{"formula": "Mg2Ru5GaSi2", "sg": "P4/mbm", "xc": "r2SCAN meta-GGA", "magnetic moment [μB per atom]": 0.21}
{"formula": "Al2SbAs", "sg": "P-4m2", "xc": "r2SCAN+rVV10", "specific heat at 300 K [J/(g K)]": 0.358}
{"formula": "CuHg2BSe4", "sg": "I-4", "xc": "Boltzmann equation in r2SCAN", "share of the lattice thermal conductivity that is tunnelling between modes at 300 K by the Boltzmann equation in r2SCAN [%]": 15.00, "mean width of the phonons, as a share of their frequency, in r2SCAN at 300 K [%]": 4.5}
{"formula": "C7H5ClN2O", "sg": "P2_1/c", "xc": "r2SCAN+rVV10", "field gradient Vzz (O) [×10²¹ V/m²]": 14.6, "field gradient's asymmetry (O)": 0.50, "quadrupole coupling size (O) [MHz]": 9.06, "highest NQR line (O) [MHz]": 2.60, "field gradient Vzz (Cl) [×10²¹ V/m²]": 34.3, "field gradient's asymmetry (Cl)": 0.06}
{"formula": "PdPtS2", "sg": "Pmna", "xc": "r2SCAN meta-GGA", "bulk modulus [GPa]": 126}
{"formula": "Y15Si9C", "sg": "P6_3mc", "xc": "r2SCAN meta-GGA", "electrons outside the atoms per formula unit": 0.38}
{"formula": "Mg2Cd3TeS4", "sg": "I-4m2", "xc": "r2SCAN meta-GGA", "volume [Å³ per atom]": 26.0}
{"formula": "AgBSe2", "sg": "Cc", "case": "at 2 GPa", "xc": "PET-MAD-S 1.6 (machine-learned potential)", "remark": "without LO-TO splitting", "highest zone-center phonon [cm⁻¹]": 830}
{"formula": "Sc4InAl", "sg": "P-6m2", "xc": "PET-MAD-S 1.6 (machine-learned potential)", "volume [Å³ per atom]": 22.2}
{"formula": "Hf3Ni2PdAl3", "sg": "P-62m", "xc": "r2SCAN meta-GGA", "field gradient Vzz (Al) [×10²¹ V/m²]": 0.95, "field gradient's asymmetry (Al)": 0.20, "quadrupole coupling size (Al) [MHz]": 3.36, "highest NQR line (Al) [MHz]": 1.00}
{"formula": "Sr5Fe4MoO15", "sg": "C2/m", "xc": "r2SCAN+U", "Curie Weiss temperature [K]": 244}
{"formula": "Sm3TiSb5", "sg": "P6_3/mcm", "xc": "r2SCAN+rVV10", "states at Fermi level with spin-orbit coupling [per eV per atom]": 0.28}
{"formula": "anti-bixbyite Mg3N2", "lab value": "cohesive energy 442.96 kcal/mol (enthalpy of atomisation at 298.15 K), density 2.712 g/cm³ (Mn2O3 type)", "xc": "r2SCAN meta-GGA", "energy above hull [meV/atom]": 0.0, "cohesive energy [eV/atom]": 3.86, "density [g/cm³]": 2.74}
{"formula": "Bi2OS2", "sg": "C2/m", "case": "(4 0 -1) surface plane, top layer half a layer of Bi, then S (out of OS), O (out of OS), half a layer of Bi and S", "xc": "r2SCAN+rVV10", "empty surface states below conduction bottom [eV]": 0.18, "tensile surface stress averaged over directions [N/m]": -0.1}
{"formula": "Ca2Ir2Ge2C", "sg": "C2/m", "xc": "r2SCAN meta-GGA", "elastic constant (C46) [GPa]": 3.5}
{"formula": "delafossite CuAlO2", "sg": "R-3m", "xc": "HSEsol", "calculated band gap [eV]": 3.45}
{"formula": "NaBa2AgO4", "sg": "P4/mmm", "xc": "r2SCAN meta-GGA", "electron mass (in the ab plane) [m_e]": 0.56, "electron mass (along c) [m_e]": 8.9}
{"formula": "Ti6NbMo2", "sg": "P-3m1", "xc": "r2SCAN meta-GGA", "elastic constant (C11) [GPa]": 206, "elastic constant (C12) [GPa]": 94.4, "elastic constant (C13) [GPa]": 114, "elastic constant (C33) [GPa]": 192, "elastic constant (C44) [GPa]": 24.6, "elastic constant (C14) [GPa]": -4.8}
{"formula": "SnO2", "sg": "P42/mnm", "case": "Cl migration by the interstitial mechanism, rutile, charge +1", "xc": "r2SCAN meta-GGA", "migration barrier (along [0 0 1]) [eV]": 0.65, "upper bound on the migration barrier (in all three dimensions) [eV]": 1.13}
{"formula": "Ba2HfS2Se2", "sg": "I4/mmm", "case": "+1.2% biaxial strain in the (001) plane", "xc": "rVV10+SOC", "energy relative to the unstrained cell [meV/atom]": 3.443, "mean in-plane stress, positive in tension [GPa]": 1.524}
{"formula": "HfVW2", "sg": "Cmmm", "case": "using the NbVW2 cell parameters", "xc": "HSE06 hybrid DFT", "density of states within about 0.2 eV of the Fermi level [states/eV per atom]": 0.746, "mean Fermi velocity [10⁵ m/s]": 4.792}
{"formula": "Sr3BiN", "sg": "P6_3/mmc", "xc": "r2SCAN meta-GGA", "volume [Å³ per atom]": 29.1}
{"formula": "SrCa2Al6", "sg": "P6/mmm", "xc": "r2SCAN meta-GGA", "absorption of a small sphere in water (400 to 700 nm) [μm²/μm³]": 19, "absorption of a small sphere in water (700 to 1350 nm) [μm²/μm³]": 5.1}
{"formula": "BaLa4Au5", "sg": "P4/mmm", "xc": "r2SCAN meta-GGA", "electrons per atom (filled shells, Ba 5p)": 6.0, "band centre from the Fermi level (filled shells, Ba 5p) [eV]": -14.31, "electrons per atom (filled shells, La 5d)": 2.2, "band centre from the Fermi level (filled shells, La 5d) [eV]": -2.44, "electrons per atom (filled shells, La 4f)": 0.2, "band centre from the Fermi level (filled shells, La 4f) [eV]": -2.15}
{"formula": "ScPt7Si2", "sg": "I4/mmm", "xc": "r2SCAN meta-GGA", "bulk modulus [GPa]": 223}
{"formula": "Ti2O(PO4)2", "sg": "P-1", "xc": "r2SCAN meta-GGA", "energy above hull [meV/atom]": 34, "cohesive energy [eV/atom]": 6.02, "density [g/cm³]": 2.52}
{"formula": "Cs2VP4O13", "sg": "I4mm", "xc": "r2SCAN+U", "remark": "the magnetic order is undecided", "largest atomic moment [μB]": 0.70, "magnetisation [T]": 0.03, "lead of parallel spins over the best other order [meV per magnetic atom]": 0.0}
{"formula": "CuCo4InSe8", "sg": "F-43m", "xc": "r2SCAN meta-GGA", "largest shear thickness coupling k2 [%]": 0.5, "largest clamped film e31f [C/m²]": 0.21, "largest harvesting figure [GPa]": 0.28}
{"formula": "hexagonal WSi2", "sg": "P6_222", "lab value": "WSi2 (I4/mmm): highest zone-centre phonon 450 cm⁻¹ (film, Raman scattering)", "xc": "r2SCAN meta-GGA", "remark": "without LO-TO splitting", "highest zone-center phonon [cm⁻¹]": 421}
{"formula": "orthorhombic SrCuO2", "case": "at 15 GPa", "xc": "SG4", "density of states within about 0.2 eV of the Fermi level [states/eV per atom]": 0.166}
{"formula": "Ba2LaRuO6", "sg": "P-1", "case": "at 8 GPa", "lab value": "Ba2LaRuO6 (P-1) at ambient pressure: ordered moment 1.96 μB (powder, for Ru, neutron diffraction)", "xc": "r2SCAN+D3(BJ)-ATM", "remark": "not the ground state", "largest spin moment on one atom [μB]": 1.781}
{"formula": "TiFeCoSi", "sg": "F-43m", "case": "biaxial ε∥ = +0.75%, (001) plane", "xc": "PBEsol+DMFT", "largest lasting moment of a d shell in the paramagnet [μB]": 0.501, "largest instantaneous moment of a d shell [μB]": 1.696, "mass enhancement of the quasiparticles": 1.780}